DFT results

Compound  Space group  Case  Theory  Remark  Result  measured
Bi2 Pb2 S5  P-3m1, no. 164  P-3m1 atomic arrangement with 0% mixed pairs  PET-OMAD-S (machine-learned potential)  doubtful: it includes the strain energy of another functional's geometry  total energy with respect to the P-3m1 configuration with 29% unlike-atom pairs 131.6 meV/atom  -
Cu2 Mn2 O7  Fdd2, no. 43  -  r2SCAN+U  -  onset of opposite-spin states below the top of the valence band 0.49 eV; E_CBM(opposite spin) − E_CBM 1.27 eV  -
La2 N5 P1 Th1  I4/mcm, no. 140  -  r2SCAN  -  calculated energy gap 1.52 eV  -
Au1 Pt3 Sc2 Si4  P-4m2, no. 115  -  r2SCAN  -  reflection dip wavelength λ_dip 650 nm; dip reflectance 44 %  -
La2SiP4  P21/m  -  r2SCAN  -  modulus of elasticity in shear 33.3 GPa; Young's modulus 84.5 GPa; Poisson's ratio σ 0.27; density 4.43 g/cm^3; hydrostatic bulk modulus 59.9 GPa; A_U 0.51  -
chalcopyrite InAlAs2  I-42d  interstitial H, in the growth that favours it most  r2SCAN+rVV10 with HSE06 band edges  -  defect formation energy with E_F halfway between the VBM and CBM 1.90 eV  -
Bi2 Cl1 O4 Sc1  P4/mmm, no. 123  -  r2SCAN  -  calculated direct band gap 2.29 eV; bandgap calculated with spin–orbit coupling (SOC) 1.90 eV  -
B2 Fe4 Si1 W1  I4/mcm, no. 140  -  r2SCAN  -  formation energy from the elements -0.14 eV/atom  -
double perovskite Sr2FeSbO6  P21/c, no. 14  -  r2SCAN+U  -  avg. Bader charge (Sr) 1.63 e; avg. Bader charge (Fe) 1.97 e; avg. Bader charge (Sb) 3.05 e; avg. Bader charge (O) -1.38 e  -
bilayer with MoTe2 on top of antimonene  -  -  r2SCAN+rVV10  -  binding energy between the layers 13.75 meV Å⁻²; d_int 3.85 angstrom; potential step due to the interface dipole -0.074 eV  -
As1 K1 S5 Sn1  Pbam, no. 55  -  r2SCAN+rVV10  -  cell volume per atom 26.1 Å^3/atom  volume = 26.03 Å³/atom (293 K, diffraction)
O7 Se1 Te2  Pmn21, no. 31  substitutional germanium on the selenium site  the study of a defect (r2SCAN+rVV10, against HSE06's band edges, with one trapped carrier's self-interaction removed)  -  energy of formation of the defect with the Fermi energy at the gap centre, in the growth limit that favours it 0.57 eV  -
anti-ThCr2Si2-type Gd2BiO2(101)/Td-WTe2(001) interface  -  -  r2SCAN+rVV10  -  ideal work of separation 0.67 J m-2; shortest distance across the interface 3.00 angstrom; contact potential difference -2.57 eV  -
copper(I) hexafluoroarsenate  Fm-3m, no. 225  -  r2SCAN  -  formation energy from the elements -2.00 eV/atom  -
Cu1 Ge4 Hf1 Zr1  Cmcm, no. 63  -  r2SCAN  -  abs. cross section per particle volume (small sphere in water, 400–700 nm) 11 μm²/μm³; abs. cross section per particle volume (small sphere in water, 700–1350 nm) 4.0 μm²/μm³  -
Ge1 Si3  I-42d, no. 122  -  r2SCAN  -  formation energy from the elements 0.01 eV/atom  -
Ag1 Au1 F6  P312, no. 149  -  r2SCAN  -  first-order pressure coefficient of the electronic gap -47.5 meV/GPa; calculated ∂E_g/∂(ln V) 1.66 eV; calculated direct-gap volume deformation potential a_V 1.69 eV; hydrostatic bulk modulus 34.9 GPa  -
Co2Ag2Ru  I4mm  -  PBEsol+DMFT  -  long-time d-shell moment in the paramagnet (maximum over sites) 1.333 Bohr magnetons; largest instantaneous d-shell magnetic moment 1.757 Bohr magnetons; quasiparticle mass enhancement 1/Z 3.126  -
cubic perovskite BaNbO3  -  ε_biax = +1% in the (110) plane  LDA  -  N(E) within ~0.2 eV of E_F 0.251 states/eV per atom  -
MgRhZn6  P6/mmm  -  r2SCAN  -  free-carrier plasma energy without interband screening 5.03 eV; lowest principal unscreened plasma frequency 4.81 eV; lowest plasmon energy 13.45 eV; −Re(ε)/Im(ε) at a wavelength of 633 nm 0.22; fraction of incident sunlight absorbed by an opaque specimen 35 %; visible light transmission (VLT) through a 10 nm film 16 %  -
NASICON-type RbSn2(PO4)3  -  substitutional carbon on the oxygen site, Wyckoff position 18f (0.04, 0.22, 0.2), at the chemical potential limit most favorable to the defect  r2SCAN with HSE06 band edges  -  charge-state +1 formation energy (E_F at the VB maximum) 2.71 eV; charge-state -1 formation energy (E_F at the VB maximum) 8.41 eV; charge-state -2 formation energy (E_F at the VB maximum) 13.24 eV  -
Cs2KPb2Cl7  I4/mmm  -  r2SCAN+rVV10  -  calculated min. direct gap (incl. SOC) 1.81 eV  -
BiGaZrO5  C2/c  holes  HSE06 + SOC  -  S at carrier concentration 1e+18 cm⁻³ and T = 600 K 612 μV K⁻¹; S at carrier concentration 1e+19 cm⁻³ and T = 600 K 415 μV K⁻¹; S at carrier concentration 1e+20 cm⁻³ and T = 600 K 229 μV K⁻¹; S at carrier concentration 1e+21 cm⁻³ and T = 600 K 110 μV K⁻¹  -
Ga4 V2 Zr1  I4/mmm, no. 139  -  r2SCAN  -  logarithmic volume derivative of the magnetic moment 2.75; hydrostatic bulk modulus 124 GPa  -
lithium niobate-type zinc metagermanate  -  uniaxial [11-20] strain of +2%  HSE06  -  calculated energy gap 3.56 eV  -
Al8 As12 Ga3 In1  Cm, no. 8  -  PBEsol+D3(BJ)  -  calculated energy gap 1.43 eV  -
AlN/In0.0625Al0.8125Ga0.125N on Al0.5625Ga0.4375N(0001)  -  -  HSE06 + SOC  this method failed a lab check: barrier for holes  VBO (AlN − In0.0625Al0.8125Ga0.125N) -0.0899 eV  -
TlGaUCl6  P-31c  -  r2SCAN+U  -  effective DOS N_v (T = 300 K) 2.1e+19 cm^-3; energy separation to the next valence band of the same spin 0.02 eV; absolute VBM↑–VBM↓ separation 0.59 eV  -
aluminum orthotantalate  C2/m, no. 12  aluminum-on-tantalum antisite defect, under the most favorable growth conditions for the defect  r2SCAN with HSE06 band edges  -  charge-state +2 formation energy (E_F at the VB maximum) 1.93 eV; charge-state +1 formation energy (E_F at the VB maximum) 1.99 eV; charge-state 0 formation energy (E_F at the VB maximum) 3.97 eV; charge-state -1 formation energy (E_F at the VB maximum) 5.03 eV; charge-state -2 formation energy (E_F at the VB maximum) 7.70 eV  -
SrCaMg4Pt2  Amm2  -  r2SCAN  -  lightness in the CIE L*a*b* color space 82; CIELAB a* 1; b* 6; CIE 1976 a,b chroma 6  -
CdZn2TeSe2  Imm2  -  r2SCAN+rVV10  -  cell volume per atom 26.1 Å^3/atom  -
Al3 Hf1 Ru4  Pmmm, no. 47  -  r2SCAN  -  free-carrier plasma energy without interband screening 5.33 eV; lowest principal unscreened plasma frequency 4.46 eV; lowest plasmon energy 19.44 eV; fraction of incident sunlight absorbed by an opaque specimen 45 %; visible light transmission (VLT) through a 10 nm film 41 %; hyperbolic bandwidth 0.00 eV  -